Simulation summary

Compound & Symmetry & System & Method & Remark & Result & experiment \\
\hline
CoHfTe$_{2}$ & Cmce & - & r²SCAN+rVV10 & - & calculated band-gap energy (incl. SOC) 0.00 eV & - \\
FeSeS & P2$_{1}$/c & at 300 K & DFT-r2SCAN & - & cubic anharmonic force as a percentage of the harmonic force at classical thermal displacements 11; 4ph percentage of the scattering rate of heat-carrying modes 3; coherence contribution to lattice thermal conductivity in percent 1 & - \\
B8 BaO & - & -2.4% uniaxial strain along [1-100] & B3LYP & - & lowest q = 0 optical phonon frequency ν$_{opt}$ (minus sign if imaginary) 74.10 1/cm & - \\
Heusler Ru$_{2}$MnGa & - & - & optB86b-vdW & - & spin magnetic moment of Mn 2.55 μ_B & - \\
MgRh$_{2}$Se$_{4}$ & Fd$\bar{3}$m & - & DFT-HSE06 & - & calculated lowest direct bandgap 1.77 eV & - \\
Na$_{5}$AuSe$_{12}$ & P2$_{1}$ & - & r²SCAN+rVV10 & - & density of states effective mass for electrons 2.9 m₀; conduction-band effective DOS at 300 K 1.2e+20 cm⁻³; energy of the next conduction band above the lowest one 0.00 eV; hole effective mass m$_{h}$* 2.1 m₀; DOS effective mass m*$_{DOS}$ (holes) 2.9 m₀; N$_{v}$ at 300 K 1.2e+20 cm⁻³ & - \\
ordered V$_{3}$Ga$_{0.5}$Al$_{0.5}$ & Amm2 & - & DFT-r2SCAN & - & C$_{11}$ 306 GPa; C$_{12}$ 129 GPa; C$_{13}$ 59.2 GPa; C$_{22}$ 228 GPa; C$_{23}$ 97.8 GPa; C$_{33}$ 287 GPa & - \\
KYTi$_{2}$O$_{6}$ & C2/c & - & DFT-r2SCAN & - & electric field gradient V$_{zz}$ at Ti -3.53 ×10²¹ V/m²; Ti-site field-gradient asymmetry parameter 0.28; unsigned quadrupole coupling constant (QCC) of Ti 21.1 MHz; highest ν$_{NQR}$(Ti) 4.49 MHz & - \\
Ag$_{2}$Cr$_{2}$O$_{7}$ & P$\bar{1}$ & - & r²SCAN+rVV10 & - & magnetization M 0.00 μB/atom & - \\
CoPd$_{2}$Pt$_{8}$ & C2/m & - & DFT-r2SCAN & - & volume per atom 14.9 Å³ per atom & - \\
Ni$_{2}$PtBi$_{6}$ & P$\bar{3}$1m & - & r²SCAN+rVV10 & - & electric field gradient V$_{zz}$ at Ni 0.49 ×10²¹ V/m²; Ni-site field-gradient asymmetry parameter 0.00; unsigned quadrupole coupling constant (QCC) of Ni 1.91 MHz; highest ν$_{NQR}$(Ni) 0.957 MHz; electric field gradient V$_{zz}$ at Bi 30.1 ×10²¹ V/m²; Bi-site field-gradient asymmetry parameter 0.36 & - \\
Ag2GeTe2Se & Cmc21 & electrons & HSE06+SOC & - & Seebeck coefficient (1e+18 cm⁻³ doping, 300 K) -207 μV/K; Seebeck coefficient (1e+19 cm⁻³ doping, 300 K) -72 μV/K; Seebeck coefficient (1e+20 cm⁻³ doping, 300 K) -59 μV/K & - \\
ZnO$_{0.071}$Se$_{0.929}$ & P6$_{3}$mc & random-alloy phase & DFT-HSE06 & - & calculated band-gap energy (incl. SOC) 1.87 eV; calculated bandgap bowing coefficient b 7.33 eV & - \\
ScIr$_{2}$B$_{2}$ & I4/mmm & - & DFT-r2SCAN & - & scandium 3d occupation number per atom 1.7; mean energy of the filled scandium 3d states measured from the Fermi level -2.98 eV; iridium 5d occupation number per atom 7.9; mean energy of the filled iridium 5d states measured from the Fermi level -3.79 eV; boron 2p occupation number per atom 2.6; mean energy of the filled boron 2p states measured from the Fermi level -4.47 eV & - \\
CdPbTeO6 & P312 & - & BEEF-vdW & - & conduction-band effective mass 0.18 m₀ & - \\
ordered Sn$_{0.4}$Si$_{0.4}$Ge$_{0.2}$ & R3m & -2.4% uniaxial strain along [0001] & DFT-r2SCAN & - & volume per atom 25.9 Å³ per atom & - \\
SrSnSe$_{2}$ & P2$_{1}$/c & - & r²SCAN+rVV10 & - & tin 5s occupation number per atom 1.8; barycentre of the filled part of the Sn 5s band referenced to the valence band edge E$_{v}$ -5.83 eV; tin 5p occupation number per atom 1.9; selenium 4p occupation number per atom 4.9; barycentre of the filled part of the Se 4p band referenced to the valence band edge E$_{v}$ -2.54 eV & - \\
YHg$_{3}$ & P6$_{3}$/mmc & - & DFT-r2SCAN & - & (1/ρ)(dρ/dT) at 300 K 0.34 % per K; electrical resistivity at 77 K 6.2 micro-ohm cm; electrical resistivity ρ at 300 K of a 8 nm wire oriented along the most favourable of the three axes 42 micro-ohm cm; current-weighted carrier mean free path ℓ (300 K) 5.3 nm; Drude relaxation time at 300 K 6.7 fs; carrier thermal conductivity at 300 K according to the Wiedemann–Franz law 27 W/m·K & - \\
Ba3In2MoO9 & P-3m1 & - & DFT-HSE06 & - & clamped-ion dielectric permittivity ε(∞) 4.48; index of refraction 2.12; n$_{max}$ − n$_{min}$ 0.008; sub-bandgap reflectance 0.128; α$_{e}$ 27.7 Å³ per formula unit & - \\
Zr6CuO & P-1 & - & DFT-r2SCAN & - & average interband contribution to Im(ε) in the 800–2500 nm range 39 & - \\
La$_{2}$ZnZrO$_{6}$ & R$\bar{3}$ & - & r²SCAN shifted to the HSE06 gap & - & long-wavelength index of refraction 2.06; clamped-ion dielectric permittivity ε(∞) 4.23; real part of the complex refractive index at 589 nm 2.09; double refraction at long wavelengths 0.091; birefringence at 589 nm 0.095; ν$_{d}$ 42 & - \\
Al$_{3}$NbO$_{4}$(PO$_{4}$)$_{2}$ & C222$_{1}$ & - & DFT-r2SCAN & - & volume per atom 17.1 Å³ per atom & - \\
Ca$_{8}$Zn$_{2}$Al & Immm & - & DFT-r2SCAN & - & bulk modulus K 24 GPa & - \\
LaV$_{2}$Al$_{20}$ & Fd$\bar{3}$m & - & MS2 & - & longitudinal sound speed 7.30 km/s; transverse sound speed c$_{T}$ 4.33 km/s; T$_{Debye}$ 560 K & Debye temperature 430 K (CeCr2Al20-type cubic, powder, calorimetric, heat capacity) \\
hexagonal NbN(10$\bar{1}$0) on AlInN$_{2}$(010) [wurtzite (10-10)] & - & - & r²SCAN+rVV10 & - & closest atomic contact across the interface 1.92 Å; interface dipole (ID) 1.98 eV & - \\
Sc$_{8}$As$_{4}$S$_{3}$ & R$\bar{3}$m & - & DFT-r2SCAN & - & ρ 4.16 g/cm³; signed distance to the hull of all other phases (positive above) 38 meV atom⁻¹; atomisation energy per atom 5.19 eV per atom; density of states at the Fermi level 0.45 per eV per atom & - \\
MgFeF$_{4}$ & Cmmm & - & DFT-HSE06 & - & calculated lowest direct bandgap 4.06 eV & - \\
CdAsP & I2$_{1}$2$_{1}$2$_{1}$ & - & r²SCAN+SOC & The undoped crystal's own electrons and holes change the coefficient by 10 μV/K or more up to 10¹⁸ per cm³ at 900 K, and the second set's often at heavier doping and lower temperature too. Those values hang on the gap, and on giving electrons and holes the same relaxation time. r2SCAN usually makes a gap too narrow. HSE06 gives these bands a gap of 1.16 eV & a-axis electrical conductivity per relaxation time σ/τ of the undoped material at 600 K 0.0038 ×10¹⁸ per Ω m s; a-axis electrical conductivity per relaxation time σ/τ of the undoped material at 900 K 0.10 ×10¹⁸ per Ω m s; intrinsic σ/τ along b at 600 K 0.00089 ×10¹⁸ per Ω m s; intrinsic σ/τ along b at 900 K 0.027 ×10¹⁸ per Ω m s; undoped electrical conductivity over relaxation time along the c axis at 600 K 0.0013 ×10¹⁸ per Ω m s; undoped electrical conductivity over relaxation time along the c axis at 900 K 0.040 ×10¹⁸ per Ω m s & - \\
NaN3 & C2/m & - & DFT-HSE06 & - & calculated bandgap energy 5.35 eV & - \\
Sc$_{6}$Al$_{2}$ON & Fm$\bar{3}$m & - & DFT-r2SCAN & - & imaginary dielectric function ε$_{2}$ (interband only) at 3 eV 12; imaginary dielectric function ε$_{2}$ (interband only) at 5 eV 6.9 & - \\
TiIrTe$_{4}$ & P2/m & - & r²SCAN+rVV10 & - & electronic density of states at the Fermi level N(E$_{F}$) 0.48 per eV per atom & - \\
ordered WSe$_{1.5}$S$_{0.5}$ & P$\bar{6}$m2 & - & r²SCAN+rVV10 & - & heat capacity per unit mass at 300 K 0.214 J/(g K) & - \\